First-principles data

Within r²SCAN, FePt5 in Cmmm is found to have a largest site-resolved magnetic moment of 3.56 Bohr magnetons, a saturation magnetization of 0.68 T, a magnitude of the spin polarization at the Fermi level of 13 % and an energetic preference for ferromagnetism over the lowest-lying alternative ordering of 22 meV per magnetic atom.
MnFe2O4 in Pm was studied in r²SCAN+U, where its largest site-resolved magnetic moment equals 4.16 Bohr magnetons, its saturation magnetization equals 0.75 T and its energetic preference for ferromagnetism over the lowest-lying alternative ordering equals -189 meV per magnetic atom. Measurements on MnFe2O4 (Fd-3m) find a saturation magnetisation of 0.52 T (298 K). Measurements on MnFe2O4 (spinel, Fd-3m) find an ordered moment of 4.6 μB (for Mn, 4.2 K, tetrahedral A-site average, about 81% Mn, rest Fe, neutron diffraction).
Ca2Fe2O5 (dicalcium ferrite) in Ima2 was studied in r²SCAN, where its largest site-resolved magnetic moment equals 3.73 Bohr magnetons, its saturation magnetization equals 0.00 T and its energetic preference for ferromagnetism over the lowest-lying alternative ordering equals -302 meV per magnetic atom. In experiments on Ca2Fe2O5 (Pnma), the ordered moment is 4.5 μB (for Fe, 4.2 K).
Within r²SCAN, Cd3IrO6 in P2/c is found to have a largest site-resolved magnetic moment of 1.08 Bohr magnetons, a saturation magnetization of 0.00 T and an energetic preference for ferromagnetism over the lowest-lying alternative ordering of -56 meV per magnetic atom.
Within r²SCAN, W4CrFePtCu in P4/nmm (remark: the magnetic order is undecided) is found to have a largest site-resolved magnetic moment of 3.14 Bohr magnetons, a saturation magnetization of 0.26 T, a magnitude of the spin polarization at the Fermi level of 5 % and an energetic preference for ferromagnetism over the lowest-lying alternative ordering of -208.2 meV per magnetic atom.
Within r²SCAN+rVV10, Mg5CrAs4 in P-3m1 is found to have a largest site-resolved magnetic moment of 3.65 Bohr magnetons, a saturation magnetization of 0.05 T and a magnitude of the spin polarization at the Fermi level of 41 %.
Within r²SCAN, BaPt2O6 in P-31m is found to have a largest site-resolved magnetic moment of 0.31 Bohr magnetons, a saturation magnetization of 0.00 T, a magnitude of the spin polarization at the Fermi level of 0.00 % and an energetic preference for ferromagnetism over the lowest-lying alternative ordering of -6 meV per magnetic atom.
Fe2Al9 in P2_1/c was studied in r²SCAN (remark: the magnetic order is undecided), where its largest site-resolved magnetic moment equals 0.44 Bohr magnetons, its saturation magnetization equals 0.06 T, its magnitude of the spin polarization at the Fermi level equals 18 % and its energetic preference for ferromagnetism over the lowest-lying alternative ordering equals 4 meV per magnetic atom.
VAs in Cmcm was studied in r²SCAN, where its largest site-resolved magnetic moment equals 1.56 Bohr magnetons, its saturation magnetization equals 0.00 T, its magnitude of the spin polarization at the Fermi level equals 0.00 % and its energetic preference for ferromagnetism over the lowest-lying alternative ordering equals -92 meV per magnetic atom.
Within r²SCAN, VMnC in Pmn2_1 is found to have a largest site-resolved magnetic moment of 2.06 Bohr magnetons, a saturation magnetization of 0.00 T, a magnitude of the spin polarization at the Fermi level of 0.00 % and an energetic preference for ferromagnetism over the lowest-lying alternative ordering of -15.7 meV per magnetic atom.
Within r²SCAN+rVV10, HfRuTaO7 in P2_1/c is found to have a largest site-resolved magnetic moment of 1.06 Bohr magnetons, a saturation magnetization of 0.00 T and an energetic preference for ferromagnetism over the lowest-lying alternative ordering of -150 meV per magnetic atom.
Ag2MnCl5 in P1 was studied in HSE06 (remark: the magnetic order is undecided), where its largest site-resolved magnetic moment equals 3.68 Bohr magnetons and its saturation magnetization equals 0.00 T.
Within r²SCAN+U, popovite (Cu5O2(AsO4)2) is found to have a largest site-resolved magnetic moment of 0.72 Bohr magnetons, a saturation magnetization of 0.00 T and an energetic preference for ferromagnetism over the lowest-lying alternative ordering of -19 meV per magnetic atom.
SrMn7O8 in P21 was studied in r²SCAN+U, where its largest site-resolved magnetic moment equals 4.02 Bohr magnetons, its saturation magnetization equals 0.00 T and its energetic preference for ferromagnetism over the lowest-lying alternative ordering equals -137.7 meV per magnetic atom.
MnHfF6 in Fm-3m was studied in r²SCAN, where its largest site-resolved magnetic moment equals 4.26 Bohr magnetons, its saturation magnetization equals 0.00 T and its energetic preference for ferromagnetism over the lowest-lying alternative ordering equals -1 meV per magnetic atom.
La3GdO4Cl4 in Pmm2 was studied in r²SCAN (remark: the magnetic order is undecided), where its largest site-resolved magnetic moment equals 6.86 Bohr magnetons, its saturation magnetization equals 0.00 T and its energetic preference for ferromagnetism over the lowest-lying alternative ordering equals 0.0 meV per magnetic atom.
Within r²SCAN, Zr2Fe3Si in P6_3/mmc is found to have a largest site-resolved magnetic moment of 2.23 Bohr magnetons, a saturation magnetization of 0.59 T, a magnitude of the spin polarization at the Fermi level of 30 % and an energetic preference for ferromagnetism over the lowest-lying alternative ordering of 9 meV per magnetic atom.
Within r²SCAN+U, TiV3O8 in P1 is found to have a largest site-resolved magnetic moment of 0.81 Bohr magnetons, a saturation magnetization of 0.25 T and an energetic preference for ferromagnetism over the lowest-lying alternative ordering of 1 meV per magnetic atom.
Within r²SCAN, cubic perovskite BaMoO3 in Pm-3m is found to have a largest site-resolved magnetic moment of 0.82 Bohr magnetons, a saturation magnetization of 0.00 T, a magnitude of the spin polarization at the Fermi level of 0.00 % and an energetic preference for ferromagnetism over the lowest-lying alternative ordering of -112 meV per magnetic atom.
NaCa14Ru(O2)16 in Imm2 was studied in r²SCAN (remark: the magnetic order is undecided), where its largest site-resolved magnetic moment equals 1.57 Bohr magnetons, its saturation magnetization equals 0.06 T and its energetic preference for ferromagnetism over the lowest-lying alternative ordering equals 0.0 meV per magnetic atom.
zincblende manganese monotelluride was studied in r²SCAN+rVV10, where its largest site-resolved magnetic moment equals 4.34 Bohr magnetons, its saturation magnetization equals 0.00 T and its energetic preference for ferromagnetism over the lowest-lying alternative ordering equals -110 meV per magnetic atom. In the lab, MnTe (P63/mmc) shows an ordered moment of 4.62 μB (for Mn, at 2 K, by neutron diffraction, on a single crystal).
Within r²SCAN, MnPt3B in Pm-3m is found to have a largest site-resolved magnetic moment of 4.51 Bohr magnetons, a saturation magnetization of 0.00 T, a magnitude of the spin polarization at the Fermi level of 0.00 % and an energetic preference for ferromagnetism over the lowest-lying alternative ordering of -32 meV per magnetic atom.
Within r²SCAN+U+rVV10, Ni10O9(OH)2 in P-3m1 is found to have a largest site-resolved magnetic moment of 1.67 Bohr magnetons, a saturation magnetization of 0.00 T and an energetic preference for ferromagnetism over the lowest-lying alternative ordering of -100 meV per magnetic atom.
TiTcSn4 in I422 was studied in r²SCAN, where its largest site-resolved magnetic moment equals 0.30 Bohr magnetons, its saturation magnetization equals 0.00 T, its magnitude of the spin polarization at the Fermi level equals 0.00 % and its energetic preference for ferromagnetism over the lowest-lying alternative ordering equals -5 meV per magnetic atom.
Within r²SCAN, Cd3RhO6 in R-3 is found to have a largest site-resolved magnetic moment of 1.15 Bohr magnetons, a saturation magnetization of 0.27 T and an energetic preference for ferromagnetism over the lowest-lying alternative ordering of 20 meV per magnetic atom.
Ba2V3O9 in P21 was studied in r²SCAN, where its largest site-resolved magnetic moment equals 0.69 Bohr magnetons, its saturation magnetization equals 0.00 T and its energetic preference for ferromagnetism over the lowest-lying alternative ordering equals -4 meV per magnetic atom.
SrY7Cr8Te8O48 in P-1 was studied in r²SCAN+U (remark: the magnetic order is undecided), where its largest site-resolved magnetic moment equals 2.41 Bohr magnetons, its saturation magnetization equals 0.14 T, its magnitude of the spin polarization at the Fermi level equals 100 % and its energetic preference for ferromagnetism over the lowest-lying alternative ordering equals -3 meV per magnetic atom.
Within r²SCAN, CoPd2Au6Zn9 in P-31m is found to have a largest site-resolved magnetic moment of 1.80 Bohr magnetons, a saturation magnetization of 0.08 T, a magnitude of the spin polarization at the Fermi level of 3 % and an energetic preference for ferromagnetism over the lowest-lying alternative ordering of 15 meV per magnetic atom.
Ni14Mn3Fe6Si7O40 in Cm was studied in r²SCAN, where its largest site-resolved magnetic moment equals 3.92 Bohr magnetons, its saturation magnetization equals 0.72 T and its energetic preference for ferromagnetism over the lowest-lying alternative ordering equals -107 meV per magnetic atom.
Ba2Ni2O5 in Aea2 was studied in r²SCAN+U, where its largest site-resolved magnetic moment equals 1.81 Bohr magnetons, its saturation magnetization equals 0.00 T and its energetic preference for ferromagnetism over the lowest-lying alternative ordering equals -65 meV per magnetic atom.
NaMn2Ge2 in I4/mmm was studied in r²SCAN, where its largest site-resolved magnetic moment equals 3.75 Bohr magnetons, its saturation magnetization equals 0.00 T, its magnitude of the spin polarization at the Fermi level equals 0.00 % and its energetic preference for ferromagnetism over the lowest-lying alternative ordering equals -165 meV per magnetic atom.
Within r²SCAN, LaCo2Ni3 in Pmma is found to have a largest site-resolved magnetic moment of 1.74 Bohr magnetons, a saturation magnetization of 0.57 T, a magnitude of the spin polarization at the Fermi level of 47 % and an energetic preference for ferromagnetism over the lowest-lying alternative ordering of 27 meV per magnetic atom.